Computed values

formula, symmetry, case, theory, result, experiment
delta-SnAu, -, "point defect Mo_Au, 1 in every 16 substituted", HISS, "near-Fermi-level density of states (DOS, window half-width ≈ 0.4 eV) 0.352 states/eV per atom", -
YTi0.5Mn0.5O3, Pnma, random alloy, r2SCAN+U, heat of mixing -61.8 meV atom⁻¹; regular-solution coefficient of the mixing energy -1.236 eV per shared site; net spin moment ms 0.50 μ_B/atom; density 5.30 g/cm³; relative volume deviation from Vegard's law 2.6 %, -
Ba3Bi2(PO4)4, C2/c, -, r2SCAN meta-GGA, wavenumber of the most intense Raman band 287 1/cm; area percentage of the strongest Raman peak 27; absolute Raman scattering efficiency of the strongest line 140 ×10⁻⁹ per cm per sr; spectrally integrated Raman efficiency (all bands) 540 ×10⁻⁹ per cm per sr; average ion-clamped dielectric constant 3.24, -
ThTlCsTe3, P21/m, -, r2SCAN+rVV10, distance to the convex hull 30 meV atom⁻¹; E_coh 4.00 eV/atom; density 6.38 g/cm³; DFT+SOC formation energy -1.155 eV/atom, -
Si0.46875Ge0.5Sn0.03125/Ge on Ge(001), -, -, HSE06+SOC, conduction band offset ΔEc (positive if lower in Si0.46875Ge0.5Sn0.03125) 0.249 eV; valence band offset ΔEv (positive if lower in Ge) -0.251 eV; calculated Eg(Si0.46875Ge0.5Sn0.03125) 0.718 eV; calculated Eg(Ge) 0.716 eV, -
L12 Pt3Cr, Pm-3m, +0.75% (001) biaxial strain, r2SCAN meta-GGA, "near-Fermi-level density of states (DOS, window half-width ≈ 0.2 eV) 1.262 states/eV per atom; average Fermi velocity 3.075 10⁵ m/s; spin polarisation in the vicinity of the Fermi level 50.34 %; largest atomic spin magnetic moment 3.201 μB; energy relative to the unstrained structure 1.529 meV atom⁻¹; average in-plane normal stress (+ tensile, − compressive) 2.170 GPa", "unstrained Pt3Cr (Pm-3m): ordered moment 2.88 μB (for Cr, polarized neutron diffraction)"
Sn2CuAu2Ni, Immm, at a pressure of 16 GPa, DFT-LDA, "near-Fermi-level density of states (DOS, window half-width ≈ 0.2 eV) 0.374 states/eV per atom", -
wurtzite MgO, -, -, r2SCAN meta-GGA, hole effective mass in the ab plane 6.0 mₑ; mh* along c 0.69 mₑ, -
MgO2, Pa-3, C on O's site, r2SCAN with HSE06 band edges, full width at half maximum of the emission band at room temperature for electron capture at charge -1 0.88 eV, -
KSb2Se4, P-1, "neutral point defect V_Sb (3-fold site), cell size N_atoms = 28", r2SCAN meta-GGA, calculated maximum bandgap in the neighbourhood of the Fermi energy 0.981 eV; calculated HOMO-LUMO gap 0.000 eV, -
MgPd, P4/mmm, -, r2SCAN meta-GGA, magnesium electric field gradient (Vzz) 0.31 ×10²¹ V/m²; quadrupole asymmetry parameter for magnesium 0.00; magnitude of CQ(Mg) 1.48 MHz; max. NQR freq. (Mg) 0.445 MHz; palladium electric field gradient (Vzz) -1.11 ×10²¹ V/m²; quadrupole asymmetry parameter for palladium 0.00, -
La3Si2O7Cl3, P21, -, r2SCAN meta-GGA, wavenumber of the highest-lying longitudinal polar phonon 1089 1/cm, -